DFT results

Formula	Symmetry	Case	Theory	Remark	Result	expt.
CaYCo2Al	Imm2	-	vdW-DF-cx	-	electronic DOS in a window of about ±0.2 eV centered on the Fermi energy 0.771 states/eV per atom	-
Fr2V3O8	P4bm	-	r²SCAN+U	-	computed direct band gap 1.77 eV; computed energy gap including spin-orbit interaction 1.77 eV	-
Li2NpGeSe4	P2/m	-	r²SCAN shifted to the HSE06 gap	-	computed absorption onset relative to the band gap 0.14 eV; direct absorption onset at α = 10 μm⁻¹ 2.54 eV; direct absorption coefficient at 589 nm 6.5 per μm; ideal solar cell efficiency η (thickness L = 0.5 μm, direct absorption) 27.6 %	-
dolerophanite (Cu2O(SO4))	-	-	HSE06+D3	in its own antiferromagnetic order	net magnetization 0.00 μ_B/atom	CuS0.5O2.5 (alloy, C2/m): saturation moment per atom 0.0575 μB (along b, 1.5 K, neutron diffraction)
ordered CdS0.5Se0.5	R3m	(0001) plane strained biaxially by +1.5%	r²SCAN	-	V/N 27.6 Å³ per atom	-
RbZnPuF6	Imma	-	r²SCAN+U	-	V/N 16.3 Å³ per atom	-
Ag2CrF7	C2/c	-	r²SCAN+U	-	computed E_gap 0.22 eV	-
Al2Te5	C2/m	arsenic-for-tellurium substitution (AsTe), 4i site at (0.41, 0, 0.12)	r²SCAN+rVV10 with HSE06 band edges	-	number of unpaired spins in charge state 0 1; number of unpaired spins in charge state -1 0.00	-